{"compound": "cubic antiperovskite Ca3NSb", "system": "+0.8% axial strain in the [001] direction", "method": "DFT (LDA)", "volume per atom [A^3/atom]": 21.6, "lab value": "unstrained Ca3NSb (Pm-3m): volume 22.87 Å³/atom (diffraction)"}
{"compound": "calcium manganese oxide CaMn2O4", "space_group": "P2_1/m, #11", "method": "r²SCAN+U+rVV10", "ρ_calc [g/cm^3]": 4.73, "lab value": "CaMn2O4 (marokite, Pbcm): density 4.63 g/cm³ (single crystal, X-ray density)"}
{"compound": "IrSiO4", "space_group": "P-421m", "method": "DFT (PBE)", "formation energy from the elements [eV atom⁻¹]": -1.61}
{"compound": "CuAuF5", "space_group": "C2/c", "method": "DFT (PBE)", "ρ_calc [g/cm^3]": 5.48, "energy of cohesion [eV atom⁻¹]": 3.02}
{"compound": "barium mercury arsenide BaHg2As2", "space_group": "I4/mmm, #139", "method": "DFT (r2SCAN)", "frequency of the highest optical mode at q = 0 neglecting LO–TO splitting [cm-1]": 106, "minimum optical vibrational frequency [cm-1]": 45, "frequency of Ba vibrating in phase with its periodic images [cm-1]": 59}
{"compound": "intermetallic PdAg3", "space_group": "I4/mmm, #139", "method": "isotropic Eliashberg theory in PBEsol", "superconducting T_c within the isotropic approximation to Eliashberg theory [K]": 0.0}
{"compound": "MgZnSe2", "space_group": "P3m1", "method": "MS2", "electron effective mass m* [m₀]": 0.16}
{"compound": "ordered Si0.25Ge0.75O2", "space_group": "C2, #5", "system": "-0.8% biaxial strain parallel to (010)", "method": "HSE06@PBE", "calculated energy gap [eV]": 5.51}